| crystal | symmetry | system | functional | remark | result | experimental value |
|---|---|---|---|---|---|---|
| alpha-GeTe | No. 160 | - | r2SCAN+rVV10 and r2SCAN | signs depend on the cell's orientation | piezoelectric matrix element e15 (stress-charge form) 2.71 C/m²; piezoelectric matrix element e22 (stress-charge form) -0.72 C/m²; piezoelectric matrix element e31 (stress-charge form) -0.21 C/m²; piezoelectric matrix element e33 (stress-charge form) 1.74 C/m² | - |
| VO2F | C2/m | - | r2SCAN+U | - | net magnetic moment μ 0.0 μ_B/atom | - |
| orthorhombic Pd2LiCd5 | No. 65 | - | r²SCAN | - | density 9.096 g/cm^3; ⟨dNN⟩ 2.890 Å; length of lattice vector a 5.996 Å; lattice constant b 7.883 Å; cell parameter along the c axis 6.040 Å; Li-site bond length averaged over the 12 nearest neighbours 2.923 Å | - |
| tetragonal Na2MgB4N4H20 | No. 88 | - | r²SCAN | - | C11 23.6 GPa; C12 12.5 GPa; C13 12.4 GPa; C33 35.7 GPa; C44 4.9 GPa; C66 9.7 GPa | - |
| orthorhombic LaTi2PdRh | No. 42 | - | r²SCAN | - | mean density of states in a window of roughly ±0.4 eV centred on EF 0.854 states/eV per atom; largest normal-mode wavenumber at the simulation cell's Brillouin-zone center 301.7 cm^-1; ΔE_mix vs. I4/mmm LaTi2Rh2 and I4/mmm LaTi2Pd2 -15.47 meV atom⁻¹ | - |
| tetragonal Au2PdSn | No. 123 | - | r²SCAN | - | CIELAB lightness L* 74; CIELAB a* 7; b* (CIELAB color) 1; CIE 1976 a,b chroma 7 | - |
| trigonal Ba6RhSb2 | No. 157 | - | GGA-PBEsol | - | length of lattice vector a 8.908 Å; cell parameter along the c axis 4.817 Å | - |
| cubic Fe3Co4Al | No. 229 | - | r²SCAN | - | net magnetic moment μ 1.9 μ_B/atom | - |
| orthorhombic MoRhP | No. 62 | - | r²SCAN | metallic, and in good metals electrons carry most of the heat | electron thermal conductivity ke at 300 K (WF law) 12 W m⁻¹ K⁻¹; K/μ 2.29; longitudinal wave velocity 6.54 km/s; transverse speed of sound 3.43 km/s; Debye velocity 3.84 km/s; Debye temperature (ΘD) 480 K; κph,min 1.3 W m⁻¹ K⁻¹ | - |
| monoclinic Sr2ZnNbO6 | No. 12 | - | HSE | - | size of the largest magnetic moment inside any oxygen atomic sphere 0.16 μ_B; size of the largest magnetic moment inside any zinc atomic sphere 0.13 μ_B | - |
| hexagonal RbV3O6(SeO3)2 | No. 173 | - | r²SCAN | - | average volume per atom 14 Å³/atom | volume = 14.05 Å³/atom (293 K, diffraction) |
| orthorhombic Zr3Co3Ga | No. 63 | - | r²SCAN | metallic, and in good metals electrons carry most of the heat | K/μ 3.61; longitudinal wave velocity 5.27 km/s; transverse speed of sound 2.37 km/s; Debye velocity 2.67 km/s; Debye temperature (ΘD) 317 K; κph,min 0.88 W m⁻¹ K⁻¹ | - |
| kröhnkite-type Na2Mn(SO4)2·2H2O | - | - | r2SCAN+U | - | principal component of the electric field gradient at the sodium site -1.14 ×10²¹ V/m²; quadrupole asymmetry parameter for sodium 0.31; unsigned quadrupole coupling constant (QCC) of Na 2.86 MHz; highest nuclear quadrupole resonance frequency of sodium 1.45 MHz; principal component of the electric field gradient at the manganese site -3.25 ×10²¹ V/m²; quadrupole asymmetry parameter for manganese 0.81 | - |
| monoclinic BiTiBO5 | No. 15 | - | r²SCAN | - | DOS effective mass md* of the conduction band 5.8 m_e; effective conduction band density of states (300 K) 3.5e+20 cm^-3; energy offset of the second conduction band from the first 0.15 eV; effective hole mass 1.1 m_e; DOS effective mass m*_DOS (holes) 1.2 m_e; valence-band effective DOS at 300 K 3.3e+19 cm^-3 | - |
| tetragonal Hf3Ni4Bi2Sb2 | No. 121 | - | r²SCAN | - | square root of the c-axis mean-square displacement (MSD) of Sb at 298 K 0.076 Å; r.m.s. amplitude of thermal vibration of Sb transverse to the c-axis at T = 298 K 0.063 Å | - |
| rhombohedral InAl3PSb3 | No. 160 | - | DFT-LDA | - | theoretical VBM–CBM gap 0.3 eV | - |
| orthorhombic PbGe | No. 44 | - | GGA-PBEsol | metallic, and in good metals electrons carry most of the heat; the lattice part leaves out scattering by electrons, so may be too high | minimum optical phonon frequency ω_min at the Γ point (imaginary modes negative) 31.74 cm^-1; mean κ_lat (T = 300 K) 3.723 W m⁻¹ K⁻¹ | - |
| Ag3Cu3P2S8 | P1 | Ho on Ag's site, site 1a at 0.48 0.3 0.49, in the growth that favours it most | r2SCAN with HSE06 band edges | - | formation energy with the Fermi level at midgap 2.83 eV | - |
| rhombohedral Sc2GeTe | No. 160 | - | GGA-PBEsol | - | mean density of states in a window of roughly ±0.4 eV centred on EF 0.407 states/eV per atom | - |
| orthorhombic InNbTeO5(TeO3) | No. 29 | neutral oxygen vacancy (V_O), site 4a at 0.19 0.16 0.99, O-rich | r²SCAN | - | energy of formation with atoms fixed at their unrelaxed positions 4.32 eV; net magnetic moment change Δμ 0.0 μ_B | - |
| tetragonal CoNi4Pt3 | No. 123 | - | r²SCAN | - | bulk modulus B0 230 GPa | - |
| Ac2TeSF2 | P-3m1 | - | r2SCAN shifted to the HSE06 gap + SOC | - | refractive index in the long-wavelength limit 2.32; electronic dielectric constant 5.39; real part of the complex refractive index at 589 nm 2.48; long-wavelength refractive-index anisotropy 0.085; birefringence (λ = 589 nm) 0.051; energy at which direct absorption first reaches 1 per micrometre 2.34 eV | - |
| Ta2C/diamond(111) | - | - | r2SCAN with HSE06 band edges | this method failed its lab check | φBn 4.65 eV; φBp 0.64 eV | - |
| α-Si3N4 | - | substitutional niobium on the silicon site (Nb_Si), site 6c at 0.08 0.51 0 | HSE | - | full width at half maximum of the emission band at 300 K for electron capture at charge +1 0.66 eV | - |
| hexagonal MgPt3Ga2 | No. 191 | - | r²SCAN | - | ρλ along the worst axis 36.3 ×10⁻¹⁶ Ω m² | - |
| CH3CoNa3O7P2 | P21/m | - | r2SCAN+rVV10 | - | mean-field ordering temperature 110 K; Curie–Weiss temperature -108 K; spin wave (SW) bandwidth WSW 19 meV; maximum spin wave speed c_max 11 km/s | - |
| monoclinic TiSnO3 | No. 11 | - | r2SCAN+rVV10 | - | heat capacity per unit mass at constant volume and 298 K 0.454 J/g·K | - |
| monoclinic Na3CmI6 | No. 5 | - | r2SCAN+rVV10 shifted to the HSE06 gap | - | energy at which direct absorption first reaches 1 per micrometre 4.38 eV; theoretical absorption onset energy minus bandgap 0.29 eV; energy at which direct absorption first reaches 10 per micrometre 4.58 eV; optical absorption coefficient for vertical transitions at a wavelength of 589 nm 0.00 per μm; limiting efficiency of a 0.5-micrometre-thick solar cell based on the direct absorption spectrum 0.0 % | - |
| hexagonal ZrTi5Al3 | No. 193 | - | r²SCAN | - | unsigned quadrupole coupling constant (QCC) of Al 3.42 MHz; highest nuclear quadrupole resonance frequency of aluminum 0.930 MHz | - |
| Heusler MnPd2In | - | - | GGA-PBEsol | without LO-TO splitting | highest-frequency Γ mode without LO–TO splitting 190 cm^-1 | - |
| orthorhombic NaFe(SeO3)2 | No. 62 | - | r2SCAN+U shifted to the HSE06 gap | - | refractive index in the long-wavelength limit 1.95; electronic dielectric constant 3.79; real part of the complex refractive index at 589 nm 2.02; long-wavelength refractive-index anisotropy 0.126; birefringence (λ = 589 nm) 0.144; constringence 17 | - |
| tetragonal CsLi2VO4 | No. 121 | - | PET-MAD-S 1.6 (machine-learned potential) | - | minimum optical phonon frequency ω_min at the Γ point (imaginary modes negative) -76.94 cm^-1 | - |